First-principles data

[rev-vdW-DF2] rhombohedral Zn3GeO4 [No. 160], neutral V(Zn) (site 1 of 3), 32-atom supercell: mean radial displacement of the defect's first coordination shell (positive outward) = 0.039 Å
[r2SCAN+rVV10] BiCuBr [R-3m]: D_calc = 7.03 g/cc, energy above the lowest-energy combination of other phases = 199 meV/atom, E_coh = 2.88 eV atom⁻¹
[rev-vdW-DF2] monoclinic WTaAs4 [No. 8]: D_calc = 10.44 g/cc, energy above the lowest-energy combination of other phases = 18 meV/atom, electronic density of states at the Fermi level N(EF) = 0.45 per eV per atom
[PBE] orthorhombic In3Pt(111) surface [No. 64]: surface energy = 0.54 J/m²
[PBE] monoclinic Cu3KS2 [No. 12]: volume per atom = 18.3 Å3/atom [experiment: volume = 18.23 Å³/atom (diffraction)]
[r²SCAN] TiMo3Mn2B4 [Amm2]: D_calc = 7.62 g/cc, energy above the lowest-energy combination of other phases = 23 meV/atom, E_coh = 5.85 eV atom⁻¹, electronic density of states at the Fermi level N(EF) = 0.40 per eV per atom
[PBE] AgCu2Sn [P-6m2]: volume per atom = 18.3 Å3/atom
[r2SCAN0] titanium dioxide-II: computed smallest direct gap = 5.330 eV [experiment: TiO2 (anatase, I41/amd): smallest direct gap = 3.5 eV]
[r2SCANh] orthorhombic hafnium oxydifluoride (HfOF2) [No. 62]: computed Eg^dir = 6.92 eV, computed fundamental gap including spin–orbit effects = 6.83 eV, D_calc = 7.67 g/cc, energy above the lowest-energy combination of other phases = 67 meV/atom
[PET-OMAD-S+D3(BJ) (machine-learned potential)] monoclinic ZrHf2S6 [No. 12], free-standing 2D crystal, 2 ML: cleavage energy = 0.70 J/m²
[r²SCAN] Na2BaS2 [P-3m1]: D_calc = 3.04 g/cc, energy above the lowest-energy combination of other phases = 5 meV/atom, E_coh = 3.75 eV atom⁻¹
[r²SCAN] monoclinic CdBi2Se3Br2 [No. 12]: volume per atom = 32.2 Å3/atom
[rev-vdW-DF2] monoclinic CuNa3GeS4 [No. 5]: volume per atom = 22.5 Å3/atom
[HSE06@PBE] cubic beryllium carbide (Be2C) [No. 225]: computed band gap = 1.91 eV
[r²SCAN] Rb2O2 [Immm]: maximum eigenvalue of the hole effective-mass tensor = 4.06 m0, energy separation to the next band at the valence band maximum = 0.53 eV, minimum energy separation to the next conduction band for states near the CBM = 1.44 eV, smallest energy separation to the next band among states near the valence band maximum = 0.36 eV
[AM05] rock-salt scandium monosulfide: B0 = 109 GPa
[PBE0@PBE] orthorhombic tin monosulfide (SnS) [No. 62], (010)-oriented surface, t_film = 6.0 Å: computed band gap = 1.76 eV [experiment: bulk SnS (orthorhombic, Pnma): band gap = 1.08 eV (single crystal, 300 K, indirect, optical absorption)]
[PBEsol] trigonal TaHfC [No. 156]: lowest zone-center optical phonon frequency (negative if imaginary) = 115.0 cm^-1
[LDA] trigonal GaBPSb [No. 156], (0001) biaxial strain, ε = +3%: computed band gap = 0.37 eV
[BLYP] face-centered cubic platinum: volume per atom = 16.7 Å3/atom [experiment: volume = 15.09 Å³/atom (diffraction)]
[PET-OMAD-S (machine-learned potential)] rock-salt titanium carbide: longitudinal sound velocity vl (polycrystalline) = 9.839 km s⁻¹, transverse wave speed cT in a polycrystalline solid = 5.593 km s⁻¹, Debye temperature derived from elastic moduli = 862.4 K [experiment: longitudinal speed of sound = 10.03 km/s (298 K), transverse speed of sound = 6.1 km/s (ceramic, 96% dense, pulse-echo ultrasonic), Debye temperature = 845 K (calorimetric, per gram-atom of alloy, low-temperature heat capacity)]
[PBE] tetragonal InNi5EuAs2 [No. 123]: largest local moment = 6.69 μB, spontaneous magnetization = 0.00 T, spin polarization ratio at the Fermi energy (absolute value) = 0.0 %, energetic preference for ferromagnetism over the lowest-lying alternative ordering = -1 meV per magnetic atom
[r²SCAN] tetragonal Sn3Pt2NiMg3 [No. 119], wavelength: 633, thickness: 10: minimum plasma energy over polarizations = 5.92 eV, ratio of the second-largest to the largest principal plasma energy = 1, 633 nm reflectivity = 73 %, LSPR quality factor −ε′/ε″ (λ = 633 nm) = 1.53, lightness in CIE L*a*b* colour space = 84, CIE a* = 2
[HSE06] NbON [I41md]: computed band gap = 2.07 eV [experiment: NbON (P21/c): band gap = 2.1 eV (film)]